Simulation summary

compound & space group & case & method & remark & result & measured \\
\hline
As2SeS2 & C2/c, #15 & - & r2SCAN+rVV10 & - & calculated minimum direct band gap 1.61 eV & - \\
Tl4Ce3InS8 & R-3m, #166 & - & HSE06 hybrid DFT & - & calculated E_gap 0.6 eV & - \\
Sc3Si5 on Si(111), with segregated Pt & - & - & r2SCAN meta-GGA & - & energy per unit interface area -0.08 J/m² & - \\
EuNi2V2O8 & R-3, #148 & - & r2SCAN+U & - & net magnetic moment μ 0.5 μ_B/atom & - \\
BeB2C2 & Pmmn, #59 & (231) face, outermost layer BeB4, subsurface BeC4 and BeB4, from the bulk band edges & r2SCAN meta-GGA & - & VBM depth below vacuum 4.9 eV & - \\
marcasite NaO2 & - & - & r2SCAN shifted to the HSE06 gap & - & long-wavelength index of refraction 1.50; ion-clamped dielectric constant 2.24; index of refraction n for 589 nm light 1.55; long-wavelength Δn 0.112; double refraction for 589 nm light 0.123; direct optical absorption onset E_onset at 1 μm⁻¹ 2.71 eV & - \\
W3Te2Se4 & P-6m2 & - & r2SCAN and r2SCAN+rVV10 & signs depend on the cell's orientation & electrooptic constant r22 -0.32 pm/V & - \\
Sr3SbCl3 & Pm-3m, #221 & - & r2SCAN+rVV10 & - & energy above the convex hull 107 meV per atom; cohesive energy 4.05 eV per atom; density 3.34 g/cc; formation energy E_f calculated with spin–orbit coupling (SOC) -2.260 eV per atom & - \\
Sr2Ni4GeP3 & P4mm, #99 & - & r2SCAN meta-GGA & - & calculated E_gap 0.0 eV & - \\
KLaCs2I6 & R3 & on the lattice of KLaTl2I6 & GW (G0W0@r2SCAN) & - & calculated Eg^dir 5.984 eV & - \\
Ta3VW2C3 & P3m1 & - & optB86b-vdW & - & density of states within about 0.2 eV of the Fermi energy 0.413 states/eV per atom & - \\
La2RhIr3As4 & P-4m2, #115 & - & r2SCAN meta-GGA & - & average Bader volume of La 20.3 Å3; average Bader volume of Rh 18.2 Å3; average Bader volume of Ir 20.7 Å3; average Bader volume of As 16.6 Å3 & - \\
PdAu6Al & Amm2, #38 & - & r2SCAN meta-GGA & - & Pd–Al nearest-neighbor distance 2.61 Å; Au–Al nearest-neighbor distance 2.77 Å; Pd–Au nearest-neighbor distance 2.81 Å; shortest Au–Au distance 2.83 Å & - \\
Ga2TeS & P3m1 & P3m1 order with 17% unlike pairs & rev-vdW-DF2 & - & heat of formation -0.5 eV per atom & - \\
Y(CN2)F & P21/m, #11 & sulfur substituting for nitrogen (S_N), defect on 2e at 0.56, 0.25, 0.78, at the chemical potentials of the phases the host would decompose to & r2SCAN with HSE06 band edges & - & formation energy with the Fermi level at midgap 3.50 eV & - \\
InAlP2 & P-4m2 & at 1 GPa & GGA-PBEsol & without LO-TO splitting & ω_max(Γ) 428 cm-1 & - \\
Sc3OsC4 & Immm, #71 & - & r2SCAN meta-GGA & - & heat of formation -0.6 eV per atom & - \\
Ag6SeSF2 & P1, #1 & - & HSE06 + SOC & - & undoped electrical conductivity over relaxation time along the best-conducting direction at 900 K 0.0038 ×10¹⁸ per Ω m s; undoped σ/τ along the second-best conducting axis at 900 K 0.0030 ×10¹⁸ per Ω m s; σ3/τ (undoped, 900 K) 0.0010 ×10¹⁸ per Ω m s & - \\
Sr3CuIrO6 & C2/c, #15 & - & r2SCAN meta-GGA & - & volume 14 A^3/atom & volume = 13.74 Å³/atom (diffraction) \\
tetragonal CuBSe2(101) on top of t-HfO2(100) & - & - & r2SCAN+rVV10 & - & work of separation 0.830 J/m²; minimum atom–atom distance between film and substrate 1.94 Å; interface dipole 1.00 eV & - \\
TaAuAl2 & P4/mmm, #123 & - & r2SCAN meta-GGA & - & plasma energy ħω_p 4.82 eV; √⟨v_F²⟩ 6.70 ×10⁵ m/s; ρ0λ product 16.4 ×10⁻¹⁶ Ω m²; ħω_p,min 4.55 eV; largest intraband plasma frequency 5.32 eV; electrical resistivity times electron mean free path (ρ·λ) for transport along the best axis 11.8 ×10⁻¹⁶ Ω m² & - \\
Y3NiGe3 & C2/m, #12 & - & r2SCAN meta-GGA & - & density 6.25 g/cc; decomposition energy (negative if stable) 6 meV per atom; cohesive energy 5.01 eV per atom; DOS at EF 0.50 per eV per atom & - \\
verbeekite (PdSe2) & - & - & HSE06 hybrid DFT & - & volume 21 A^3/atom & PdSe2 (Pbca): volume = 21.20 Å³/atom (diffraction) \\
low quartz (SiO2) & - & tin substituting for silicon neighboring gallium substituting for silicon (Sn_Si–Ga_Si) & HSE06 hybrid DFT & the host may rearrange around Ga_Si–Sn_Si(+1); shallow levels aren't counted & maximum stable charge 1 e & - \\